Benchmark for 1T-NiTe2 (P-3m1)

Bulk modulus. Measurements give 53.3 GPa (synchrotron powder XRD at room temperature). Calculations give 70.19 GPa with PBE+D3(BJ), 44 GPa with r2SCAN meta-GGA, 55 GPa with r²SCAN+rVV10, 67.07 GPa with PET-OMAD-S (machine-learned potential) and 64.96 GPa with DFT (PBEsol).

Heat capacity at 300 K. Experiment gives 75.93 J/(mol K) (heat capacity, CdI2 type, 298.15 K, calorimetry), 75.9 J/(mol K) (heat capacity, 298.15 K) and 76.08 J/(mol K) (heat capacity, 301.47 K). Calculations give 74.1 J/(K mol NiTe2) with DFT (PBEsol) and 73.77 J/(K mol NiTe2) with PET-OMAD-S (machine-learned potential).

Lattice constant a. Measurements give 3.843 Å (CdI2 type, X-ray powder diffraction). Calculations give 3.908 Å with B3LYP, 3.828 Å with DFT (PBEsol), 3.916 Å with BEEF-vdW, 3.864 Å with PBE0, 3.846 Å with r²SCAN+D3, 3.889 Å with DFT (PBE), 3.799 Å with DFT-LDA, 3.844 Å with vdW-DF-cx, 3.837 Å with PBE+D3(BJ), 3.864 Å with rev-vdW-DF2, 3.962 Å with BLYP, 3.89 Å with r²SCAN0, 3.861 Å with r2SCAN meta-GGA and 3.935 Å with rVV10.

Entropy at 300 K. Measurements give 120.3 J/(mol K) (standard entropy, CdI2 type, 298.15 K, relative to 0 K, zero-point entropy excluded, calorimetry). Calculations give 118.1 J/(K mol NiTe2) with PET-OMAD-S (machine-learned potential) and 117.4 J/(K mol NiTe2) with DFT (PBEsol).

Lattice constant c. In the lab it is 5.308 Å (melonite, cadmium iodide type). Calculations give 5.43 Å with r2SCAN meta-GGA, 5.225 Å with vdW-DF3-opt2, 5.338 Å with PBE0, 5.251 Å with r²SCAN+D3, 5.468 Å with BEEF-vdW, 5.508 Å with RPBE, 5.106 Å with DFT-LDA, 5.418 Å with r²SCAN0, 5.444 Å with revPBE, 5.143 Å with DFT (PBEsol), 5.332 Å with DFT (PBE), 5.242 Å with OFR2, 5.939 Å with LAK and 5.172 Å with vdW-DF-cx.

Density. Experiment gives 7.73 g/cm³ (CdI2 type) and 7.575 g/cm³ (melonite, X-ray density). Calculations give 7.43 g/cm³ with r2SCAN meta-GGA, 7.68 g/cm³ with r²SCAN+rVV10, 7.87 g/cm³ with vdW-DF-cx, 7.67 g/cm³ with r²SCAN+D4, 7.979 g/cm³ with DFT (PBEsol), 7.984 g/cm³ with PBE+D3(BJ), 7.676 g/cm³ with rev-vdW-DF2, 7.68 g/cm³ with optB86b-vdW and 7.473 g/cm³ with DFT (PBE).

Band gap. In the lab it is 0 eV (a metal, no gap). Calculations give 0.00 eV with LAK, 0.00 eV with AM05, 0.00 eV with DFT (PBE), 0.00 eV with HSE06 hybrid DFT, 0.00 eV with r2SCAN meta-GGA, 0.00 eV with r²SCAN+rVV10, 0.00 eV with PBE+D3(BJ), 0.00 eV with vdW-DF2, 0.00 eV with WC, 0.00 eV with LDA+SOC, 0.00 eV with DFT (PBEsol), 0.00 eV with DFT-LDA, 0.00 eV with HSEsol+SOC and 0.00 eV with vdW-DF3-opt2.

Volume. Experiment gives 22.94 Å³/atom (diffraction). Calculations give 23.01 Å³/atom with PBE0, 22.52 Å³/atom with vdW-DF3-opt2, 22.75 Å³/atom with HSE06 hybrid DFT, 23.32 Å³/atom with DFT (PBE), 26.23 Å³/atom with LAK, 22.42 Å³/atom with r²SCAN+D3, 23.66 Å³/atom with r²SCAN0, 21.78 Å³/atom with DFT (PBEsol), 24.46 Å³/atom with RPBE, 26.96 Å³/atom with vdW-DF2, 21.99 Å³/atom with HSEsol+SOC, 21.41 Å³/atom with DFT-LDA, 26.88 Å³/atom with BLYP and 26.15 Å³/atom with B3LYP.

Formation energy. Measurements give -21 kcal/mol, or -0.304 eV/atom (formation enthalpy, 298 K). Calculations give -0.174 eV/atom with B3LYP, -0.256 eV/atom with OFR2, -0.245 eV/atom with r²SCAN+D4, -0.267 eV/atom with DFT (PBEsol), -0.242 eV/atom with vdW-DF3-opt2, -0.171 eV/atom with RPBE, -0.225 eV/atom with r2SCAN meta-GGA, -0.279 eV/atom with PBE0, -0.218 eV/atom with DFT (PBE), -0.246 eV/atom with r²SCAN+D3, -0.215 eV/atom with optB88-vdW, -0.271 eV/atom with DFT-LDA, -0.269 eV/atom with PBE+D3(BJ) and -0.224 eV/atom with r²SCAN, corrected for spin-orbit coupling.